Simulation summary

Within HSE, ZnCdPrKS4 (space group #156) (remark: 4f levels left out) is found to have a calculated direct gap Eg^dir of 2.92 eV and a calculated E_gap with SO coupling of 2.89 eV.
Within HSE, V3SeBr7 (space group #8) is found to have a calculated direct gap Eg^dir of 2.07 eV.
Ti2RbCl7 (space group #11) was studied in r²SCAN+U+rVV10, where its calculated direct gap Eg^dir equals 1.88 eV.
Within HSE, infinite-layer CuSrO2 is found to have a calculated direct gap Eg^dir of 2.83 eV. In experiments on CuSrO2 (Cmcm), the optical gap is 1.42 eV (roughly, for light polarised along the Cu–O chains, at 300 K, by optical absorption and photoreflectance, on a single crystal).
K2ZnTe2 (space group Ibam) was studied in HSE, where its calculated direct gap Eg^dir equals 3.09 eV. Measurements on it find a band gap of 3.0 eV (powder, optical).
Within HSE, Al6RbCsGe2Sb4 (space group #31) is found to have a calculated direct gap Eg^dir of 1.27 eV, a calculated E_gap with SO coupling of 1.22 eV, a crystallographic density Dx of 4.35 g/cc and an energy relative to competing phases of 30 meV per atom.
Within HSE, K3LiRhO4 (space group C2/c) is found to have a calculated direct gap Eg^dir of 2.78 eV.
Ga2Ca2Te5 (space group #33) (NSP calculation) was studied in r²SCAN, where its calculated direct gap Eg^dir equals 1.41 eV.
Within HSE, HgBrCl (space group #11) is found to have a calculated direct gap Eg^dir of 3.57 eV, a calculated E_gap with SO coupling of 3.31 eV and a calculated spin-orbit-corrected direct band-gap energy of 3.48 eV.
Within HSE, Tl2BaPuBr8 (space group P2/m) is found to have a calculated direct gap Eg^dir of 1.15 eV.
Pa2Sr2O7 (space group #227) was studied in SCAN, where its calculated direct gap Eg^dir equals 1.67 eV.
Within r²SCAN+rVV10, C3H3AgN2O3S (space group #14) is found to have a calculated direct gap Eg^dir of 3.69 eV.